| Element | Electron affinity (eV) |
|---|---|
| Xe | unbound |
| Nd | 0.097 |
| Tb | 0.13 |
| U | 0.31 |
| Zn | unbound |